a learned potential, on a structure that the potential relaxed and DFT didn't predicts that MgRuGa2 (Fm-3m) has a MLIP-relaxed volume (no DFT relaxation) of 14.91 Å^3/atom, a MLIP formation energy (MLIP-relaxed structure, no DFT relaxation) of -0.148 eV/atom and a ML-potential decomposition energy (negative if stable, structure relaxed by the potential and not by DFT) of 213 meV atom⁻¹. PBEsol predicts that TaNb2CN2 (P-6m2) has a lowest zone-center optical phonon frequency (negative if imaginary) of 134.0 cm-1, a ρ_ph(300 K) in the ab plane of 12.77 μΩ-cm, a phonon contribution to the c-axis resistivity at room temperature of 79.45 μΩ-cm, a dimensionless electron–phonon coupling λ_el-ph of 0.281 and an electron mean free path λ (300 K) of 8.135 nm. vdW-DF3-opt2 predicts that Pm2GeBr2 (R-3m) has a ΔE_f of -1.49 eV/atom. r2SCAN predicts that K3Cu3P2 (R-3m) (temperature: 300, carriers: electrons, doping: 19) has a μ_e (AMSET, 300 K, second-best axis) of 44 cm²/(V s), a Fröhlich scattering fraction for electrons in the impurity-free crystal at room temperature of 98 %, a Fröhlich scattering rate for electrons in the pristine material at room temperature of 104.8 per ps, an electrical conductivity at an electron concentration of 10¹⁹ cm⁻³ and 300 K (AMSET) of 112 S/cm, a deformation potential constant E_1 for electrons of 1.1 eV and an ε_∞ (AMSET input) of 6.7. PBEsol predicts that the GaAlNP(11-20) surface (R3m) (8.6 Å slab) has an E_surf of 0.45 J m⁻². an independent-particle absorption spectrum (r2SCAN, shifted to HSE06's gap) gives Ba2UO2Br2F4 (C2/m) (remark: by direct transitions alone, 1.36 eV above the indirect gap) a photon energy at which the absorption coefficient reaches 1 μm⁻¹ of 3.35 eV. PET-MAD-S 1.6 (machine-learned potential) predicts that antifluorite Mg2Sn (ε_biax = -1.5% in the (001) plane) (remark: without LO-TO splitting) has a highest Γ-point phonon frequency of 234 cm-1. Measurements on unstrained Mg2Sn (antifluorite, Fm-3m) find a highest zone-centre phonon of 221 cm⁻¹ (ceramic, 300 K, Raman spectroscopy). HSE06 predicts that RbScO2 (R-3m) has a calculated minimum direct energy gap of 5.32 eV, a ρ of 4.61 g/cm^3 and an E_compound − E_competing phases of 17 meV atom⁻¹. PBEsol with the coupling to phonons gives NaSrAg4 (F-43m) a Sommerfeld coefficient of 7.89 mJ/(mol K²). HSE06 gives CaC2-II a calculated minimum direct energy gap of 4.02 eV, a ρ of 2.20 g/cm^3 and an E_compound − E_competing phases of 95 meV atom⁻¹. Experiment gives CaC2 (C2/c) a density of 2.17 g/cm³ (II, X-ray density). r2SCAN gives BaCuSF (P4/nmm) an ε_∞ (r2SCAN) of 5.07. r2SCAN gives Li2Ca4Si2O9 (I-42m) an average volume per atom of 12.0 Å^3/atom. r2SCAN predicts that CsLuBr3 (P63/mmc) has a ΔE_f of -1.86 eV/atom. r2SCAN gives LiYb2Cl5 (C2/c) a net magnetization of 0.00 Bohr magnetons per atom. r2SCAN+rVV10 gives Zn3AsBr3 (Pm) a ΔE_f of -0.72 eV/atom. PET-OMAD-S (machine-learned potential) predicts that cubic Laves phase LaPt2 (remark: without LO-TO splitting) has a highest Γ-point phonon frequency of 197 cm-1. LDA gives rock-salt ScBi (Fm-3m) an average volume per atom of 25.3 Å^3/atom. PET-OMAD-S (machine-learned potential) predicts that TiRu3Al2 (P-3m1) has an elastic modulus C44 of 87.86 GPa, a Poisson's ratio ν_H in the Hill approximation of 0.300, an isotropic aggregate V_P of 6.266 km/s, a transverse elastic wave velocity in the polycrystal of 3.348 km/s and a Θ_D (elastic) of 467.9 K. r2SCAN gives CaLa2InH (P4/mmm) a ΔE_f of -0.45 eV/atom. r2SCAN+rVV10 gives TiNiGeSb (P4/nmm) a calculated E_g of 0.00 eV. GW (G0W0 from PBE) gives rock-salt SrTe (Fm-3m) a calculated min. direct gap of 3.550 eV. As measured, SrTe (Fm-3m) has a smallest direct gap of 3.6 eV (optical spectroscopy). VASP (PBE+U) gives the Sr–O pair in Al4Ga32N36 a transition level referenced to the VBM of 0.6358 eV, a common logarithm of the hole capture coefficient C_h of -6.72 cm³/s, a T_peak (DLTS) of 297 K and an E_em of 2.38 eV. r2SCAN predicts that CeOF2 (P21/c) (NSP calculation) has a bulk modulus K of 134 GPa. LDA predicts that CdHgSeTe (P3m1) has a bulk modulus K of 54 GPa. PBE predicts that CaZn4Al8 (I4/mmm) has a ρ of 3.80 g/cm^3, an E_compound − E_competing phases of 64 meV atom⁻¹, an atomisation energy per atom of 2.66 eV/atom and an electronic density of states at the Fermi level N(E_F) of 0.41 per eV per atom. PBEsol predicts that ordered Ba0.75Sr0.25F2 (Pm-3m) has a hole effective mass (harmonic mean over directions) of 3.148 m0, a Hill-averaged shear modulus G_H of 27.63 GPa, a polycrystalline Young's modulus (Hill) of 72.59 GPa, a maximum zone-centre vibrational frequency of the computational cell of 330.3 cm-1, a mixing enthalpy with respect to Fm-3m SrF2 and Fm-3m BaF2 of 9.389 meV atom⁻¹ and a Poisson's ratio ν_H in the Hill approximation of 0.314. Boltzmann equation in PBEsol predicts that Li2TeO4 (C2/m) (temperature: 300) has an average phonon thermal conductivity at room temperature from Boltzmann transport with the PBEsol functional of 29.36 W/(m·K). r2SCAN+D3(BJ) predicts that MoW2Se3Te3 (Cm) has a hole effective mass (harmonic mean over directions) of 1.185 m0 and a mixing enthalpy with respect to R3m MoSeTe and R3m WSeTe of -2.001 meV atom⁻¹. PBEsol predicts that InP (uniaxial strain ε = -1.5% along [001]) has a bulk modulus K of 68 GPa. As measured, unstrained InP (F-43m) has a bulk modulus of 72.47 GPa. r2SCAN+U predicts that quadruple perovskite CaCu3Mn4O12 (Im-3) has an average volume per atom of 9.3 Å^3/atom. Experimentally, CaCu3Mn4O12 (Im-3) has a volume of 9.49 Å³/atom (diffraction). PBE+D3(BJ) gives an ultrathin sheet of PtS2 (P-3m1) (1L) a cleavage energy E_cl of 0.58 J m⁻². r2SCAN, for the best-conducting or the mean polarisation gives ThRe2SiC (Cmcm) (remark: above a zero of ε1 at 1.67 eV that is too damped to count) a lowest plasmon excitation energy (polarization-averaged or polarized along the best-conducting direction) of 17.77 eV.